First-principles data

Gd<sub>2</sub>MgZrO<sub>6</sub> (space group Ibca) | HSE06 | net magnetization 0.00 μB per atom
CsAgIrF<sub>6</sub> (space group C2) | r2SCAN | net magnetization 0.11 μB per atom
LaCoPO (space group P4/nmm) | r2SCAN (remark: the magnetic order is undecided) | net magnetization 0.14 μB per atom [experimental value: saturation moment per atom = 0.07375 μB (layered RMXO-type oxide, powder, dc magnetization)]
Fr<sub>2</sub>SbH (space group Cmcm) | r2SCAN+rVV10 | net magnetization 0.00 μB per atom
FeCo<sub>4</sub>Pd (space group P3m1), lattice fixed to that of FeCo<sub>4</sub>Ni | HSE06 | net magnetization 1.87 μB per atom
Al<sub>2</sub>SeF<sub>4</sub> (space group Fmmm) | r2SCAN+rVV10 | net magnetization 0.00 μB per atom
Cu3Au-type Mn<sub>3</sub>Ge, ε<sub>biax</sub> = +0.8% in the (111) plane | r2SCAN | net magnetization 2.36 μB per atom [experimental value: unstrained Mn3Ge (D0_22, I4/mmm): saturation moment per atom = 0.23 μB (298 K, composition Mn3.4Ge)]
Mg3MnO4 (space group Cmmm) | r2SCAN+U | net magnetization 0.00 μB per atom
TlIrIO<sub>6</sub> (space group P312) | r2SCAN | net magnetization 0.00 μB per atom
GdPuH<sub>2</sub>I<sub>4</sub> (space group P-6m2) | r2SCAN+rVV10 | net magnetization 0.00 μB per atom
Gd<sub>2</sub>MnFe<sub>2</sub> (space group Immm), under an applied pressure of 7.5 GPa | v2-sregTM | net magnetization 2.62 μB per atom
U<sub>2</sub>BiSe (space group R-3m) | r2SCAN | net magnetization 0.00 μB per atom
ordered Sn<sub>0.75</sub>Ge<sub>0.25</sub>O<sub>2</sub> (space group P2) | r2SCAN | net magnetization 0.00 μB per atom
TaCr<sub>2</sub>AlC<sub>2</sub> (space group P6<sub>3</sub>/mmc) | PBEsol | net magnetization 0.37 μB per atom
Pb<sub>2</sub>RuTaO<sub>6</sub> (space group P4/mmm), ε<sub>biax</sub> = -2% in the (110) plane | r2SCAN | net magnetization 0.10 μB per atom
AgCuHgSiS4 (space group I-4) | r2SCAN | net magnetization 0.00 μB per atom